SrMg6Ga4 (P-6m2) by DFT-r2SCAN → shear modulus 29.0 GPa, Young's modulus 72.2 GPa, Poisson ratio 0.24, density 3.56 g/cm³, hydrostatic bulk modulus 46.8 GPa, universal anisotropy index 0.62
Ca3MnP3 (Imm2) by DFT-r2SCAN → shear modulus 28.1 GPa, Young's modulus 72.5 GPa, Poisson ratio 0.29, density 2.75 g/cm³, hydrostatic bulk modulus 57.8 GPa, universal anisotropy index 0.24
Ir4Ga8B (I41/acd) by DFT-r2SCAN → shear modulus 84.6 GPa, Young's modulus 220 GPa, Poisson ratio 0.30, density 11.6 g/cm³, hydrostatic bulk modulus 182 GPa, universal anisotropy index 0.06
Ca3Rh2Bi3 (Cmcm) by DFT-r2SCAN → shear modulus 29 GPa, Young's modulus 75 GPa
GeB5As4 (I-4) by DFT-r2SCAN → shear modulus 109 GPa, Young's modulus 258 GPa
Cs2MnF6 (Fm-3m) by r2SCAN+U → shear modulus 7.2 GPa, Young's modulus 19.1 GPa, Poisson ratio 0.33, density 4.03 g/cm³, hydrostatic bulk modulus 18.8 GPa, universal anisotropy index 0.04 [measured: density = 4.068 g/cm³ (K2PtCl6 type, X-ray density)]
Sc6GeS4 (Cmcm) by DFT-r2SCAN → shear modulus 48 GPa, Young's modulus 125 GPa
SrGe2O5 (P-1) by DFT-r2SCAN → shear modulus 58 GPa, Young's modulus 151 GPa
Sc6Al2C (Fm-3m) by DFT-r2SCAN → shear modulus 57.5 GPa, Young's modulus 138 GPa, Poisson ratio 0.20, density 3.11 g/cm³, hydrostatic bulk modulus 78.1 GPa, universal anisotropy index 0.35
TiTaAu4 (P4/mmm) by DFT-r2SCAN → shear modulus 47.9 GPa, Young's modulus 131 GPa, Poisson ratio 0.37, density 16.3 g/cm³, hydrostatic bulk modulus 163 GPa, universal anisotropy index 0.86
α-YAl3 by DFT-r2SCAN → shear modulus 45 GPa, Young's modulus 112 GPa
PdTi2S6 (P-1) by r2SCAN+rVV10 → shear modulus 24.9 GPa, Young's modulus 61.4 GPa, Poisson ratio 0.24, density 3.77 g/cm³, hydrostatic bulk modulus 26.8 GPa, universal anisotropy index 4.4
Ti2Nb2C3 (C2/m) by DFT-r2SCAN → shear modulus 135 GPa, Young's modulus 336 GPa
FeCo4Al3 (Im-3m) by DFT-r2SCAN → shear modulus 96 GPa, Young's modulus 249 GPa
C40 VSi2 (P6422) by DFT-r2SCAN → shear modulus 163 GPa, Young's modulus 379 GPa [measured: shear modulus = 147.9 GPa (single crystal, Hill average of measured single-crystal elastic constants), Young's modulus = 331 GPa]
U2O(PO4)2 (Cmce) by r2SCAN+U → shear modulus 36.5 GPa, Young's modulus 100 GPa, Poisson ratio 0.37, density 5.51 g/cm³, hydrostatic bulk modulus 131 GPa, universal anisotropy index 1.4
Zr2Ru6B (Fm-3m) by DFT-PBEsol → shear modulus 108 GPa, Young's modulus 284 GPa
CaMg2Pt2 (P4/mbm) by DFT-r2SCAN → shear modulus 37.8 GPa, Young's modulus 100 GPa, Poisson ratio 0.33, density 8.76 g/cm³, hydrostatic bulk modulus 97.0 GPa, universal anisotropy index 1.2
Nd2SnS5 (Pbam) by DFT-r2SCAN → shear modulus 38.4 GPa, Young's modulus 98.5 GPa, Poisson ratio 0.28, density 5.32 g/cm³, hydrostatic bulk modulus 73.3 GPa, universal anisotropy index 0.69 [measured: density = 5.504 g/cm³ (orthorhombic, from X-ray cell)]
HfNbCu (P4/nmm) by DFT-r2SCAN → shear modulus 57.4 GPa, Young's modulus 152 GPa, Poisson ratio 0.33, density 10.8 g/cm³, hydrostatic bulk modulus 145 GPa, universal anisotropy index 0.06
RbIrTaO6 (P4122) by DFT-r2SCAN → shear modulus 83 GPa, Young's modulus 202 GPa
Sr2Au6Zn3 (R-3c) by DFT-r2SCAN → shear modulus 25 GPa, Young's modulus 69 GPa
VWMo3 (Cmcm) by DFT-r2SCAN → shear modulus 120 GPa, Young's modulus 313 GPa, Poisson ratio 0.30, density 11.4 g/cm³, hydrostatic bulk modulus 267 GPa, universal anisotropy index 0.32
calcite-type FeBO3 (R-3c) by r2SCAN+U → shear modulus 104 GPa, Young's modulus 264 GPa, Poisson ratio 0.28, density 4.23 g/cm³, hydrostatic bulk modulus 189 GPa, universal anisotropy index 0.53 [measured: shear modulus = 115.1 GPa (trigonal, 298 K, Hill average from measured single-crystal stiffnesses, Brillouin scattering), Poisson's ratio = 0.28 (trigonal, 298 K, Hill average from measured single-crystal stiffnesses, Brillouin scattering), density = 4.28 g/cm³ (trigonal, 298 K, X-ray density), bulk modulus = 200.1 GPa (rhombohedral calcite-type, low-pressure high-spin, single crystal, 298 K, single-crystal XRD)]